Compound	Space group	Functional	Formation energy from the elements [eV/atom]	experimental value
D019 Al3Y	-	PET-MAD (a learned potential that was trained on r2SCAN), at its own relaxed structure and not DFT's	-0.47	formation enthalpy -185.6 kJ/mol (Calvet calorimetry)
CsRuTeO6	Imma	r2SCAN	-1.32	-
Ga5P2As3	I-4m2	r2SCAN	-0.48	-
K2Pd3Se4	Fddd	r2SCAN+rVV10	-0.79	-